Formula; Symmetry; System; measured; Method; Remark; Volume [Å³/atom]
AgCuLa₂; #26; -; -; DFT (r2SCAN); -; 26.8
NiCaSi₂; #63; -; -; DFT-PBEsol; -; 16.4
Al₂ZnPtLa; #129; -; -; DFT (r2SCAN); -; 19.9
α-V₂Zn₂O₇; #15; at 3 GPa; V2Zn2O7 (C2/m) at ambient pressure: volume 12.71 Å³/atom (diffraction); PET-OMAD-S (machine-learned potential); -; 12.5
CuAgAsO₄; #82; -; -; DFT (r2SCAN); -; 13.5
Cd5SSeTe3; R3m; +0.8% uniaxial strain along [0001]; -; DFT (LDA); -; 30.5
MoTi₂Zn; #123; -; -; PET-OMat-S (machine-learned potential); -; 15.9
Gd₂O₅C; #63; -; -; DFT (r2SCAN); -; 12.7
chalcopyrite CdSiAs2; I-42d; -; -; PET-OMat-S (machine-learned potential); -; 24.8
double perovskite FeMn₂SbO₆; -; -; -; r2SCAN+U; -; 10.8
SnPb₄Se₂Te₃; #160; -; -; GFN1-xTB (tight binding); -; 27.5
In₂NaS₃; #164; -; -; DFT (r2SCAN); -; 21.4
VRuFePt; Pmmm; -; -; DFT (r2SCAN); doubtful; 13.7
HgCs₂SBr₆; #139; -; -; r2SCAN+rVV10; -; 34.3
thiospinel CoNi₂S₄; #227; -; -; DFT (r2SCAN); -; 15.3
NdMnSi; P4/nmm; -; -; DFT (r2SCAN); -; 21.0